{"compound": "Cs3Rb2UO6", "space_group": "C2/m", "method": "HSE06", "calculated least direct gap [eV]": 0.88}
{"compound": "LaPdAuSn2", "space_group": "P4/nmm", "system": "+1.5% uniaxial strain along [110]", "method": "optB86b-vdW", "density of states within about 0.2 eV of the Fermi level [states/eV per atom]": 0.431}
{"compound": "Ag3NbSe2S2", "space_group": "Cmm2", "method": "r2SCAN with spin–orbit coupling", "undoped conductivity over relaxation time (900 K) [×10¹⁸ per Ω m s]": 0.00041}
{"compound": "IrPd3", "space_group": "I4/mmm", "method": "r2SCAN", "states at the Fermi level [per eV per atom]": 1.47}
{"compound": "BaVN3", "space_group": "Cmcm", "method": "r2SCAN", "quadrupole coupling size (V) [MHz]": 3.37, "highest NQR line (V) [MHz]": 0.668}
{"compound": "Fe3(BO3)F3", "space_group": "P63/m", "system": "at 600 K", "method": "r2SCAN+U", "lattice thermal conductivity [W/(m K)]": 2.5, "isotopically pure lattice thermal conductivity [W/(m K)]": 2.6, "lattice thermal conductivity in 100 nm grains [W/(m K)]": 2.2, "lattice thermal diffusivity [mm²/s]": 0.76, "isochoric heat capacity [MJ/(m³ K)]": 3.30, "heat capacity weighted anharmonic linewidth percent of frequency": 5.6}
{"compound": "SnPtS2Te2", "space_group": "P3m1", "system": "+2% biaxial strain in the (0001) plane", "method": "rVV10", "volume [Å³ per atom]": 25.9}
{"compound": "Pt4Cu5", "space_group": "I4/mmm", "method": "r2SCAN", "states at Fermi level with spin-orbit coupling [per eV per atom]": 0.61, "cohesive energy with spin-orbit coupling [eV/atom]": 4.58}
{"compound": "C6H4BClF3PO2", "space_group": "C2/c", "method": "LDA", "remark": "doubtful", "hole mass (harmonic mean over directions) [m_e]": 6.546}
{"compound": "ordered Cd0.25Zn0.75S", "space_group": "P-43m", "method": "r2SCAN", "bulk modulus [GPa]": 73}
{"compound": "cuprite Cu2O", "space_group": "Pn-3m", "system": "diffusion of interstitial Mg, doubly positive", "method": "r2SCAN", "remark": "The lowest form's or the saddle's largest moves, in the smaller cell and then in HSE06, add up to over 0.8 Å, so HSE06's value is less sure", "migration barrier (in all three dimensions) [eV]": 0.39}
{"compound": "Mo2Sn3Ge", "space_group": "Fmm2", "method": "HSEsol", "calculated band gap [eV]": 0.00}
{"compound": "TaCo3", "space_group": "R-3m", "method": "r2SCAN", "volume [Å³ per atom]": 11.8, "measured": "volume = 12.21 Å³/atom (diffraction)"}
{"compound": "Ba2InTiO6", "space_group": "Fm-3m", "method": "HSE06", "calculated gap of one spin [eV]": 5.45}
{"compound": "Ti2RhPtGa2", "space_group": "P-6m2", "system": "+2.4% biaxial strain in the (0001) plane", "method": "PBEsol", "lowest optical phonon at the zone centre (negative if imaginary) [cm⁻¹]": 63.24}
{"compound": "RuSi", "space_group": "P21/c", "method": "HSE06", "calculated band gap [eV]": 0.00, "measured": "RuSi (P213): band gap = 0.31 eV (activated resistivity)"}
{"compound": "In in place of Si at the interface of Ti5Si3(10-11) on Si(001)", "system": "1.69×10¹⁴ per cm²", "method": "r2SCAN", "remark": "another sort of site lies lower; an idealized interface; this method failed its lab check", "electron barrier [eV]": 0.45, "hole barrier [eV]": 0.33}
{"compound": "MnAu6Zn2", "space_group": "C2/m", "method": "r2SCAN", "states at Fermi level with spin-orbit coupling [per eV per atom]": 0.27}
{"compound": "CsRbCaCl4", "space_group": "I4mm", "system": "+2.4% biaxial strain in the (001) plane", "method": "AM05", "volume [Å³ per atom]": 36.3}
{"compound": "orthorhombic CuTe(001)/orthorhombic MoO3(100) interface", "method": "r2SCAN+rVV10", "remark": "this method failed a lab check: work of separation", "work of separation [J/m²]": 0.30}
{"compound": "YbCoC2", "space_group": "Amm2", "method": "r2SCAN", "magnetisation [T]": 0.23, "spin polarisation at Fermi level [%]": -39}
{"compound": "Zn2CoO4", "space_group": "P4122", "method": "r2SCAN+U", "electron mass (in the ab plane) [m_e]": 5.8, "electron mass (along c) [m_e]": 47}
{"compound": "Cu2ZnSiS4", "space_group": "Pmn21", "system": "Cu_Zn center, in the growth that favours it most", "method": "r2SCAN with HSE06 band edges", "formation energy with Fermi level at valence band top (charge 0) [eV]": 0.74, "formation energy with Fermi level at valence band top (charge -1) [eV]": 0.88}
{"compound": "Ca3Ge(SO4)2(OH)6·3H2O", "space_group": "P63/mmc", "method": "r2SCAN", "bulk over shear modulus": 1.81, "longitudinal sound speed [km/s]": 6.09, "transverse sound speed [km/s]": 3.44, "mean sound speed [km/s]": 3.82, "Debye temperature [K]": 535, "minimum lattice thermal conductivity [W/(m K)]": 1.6}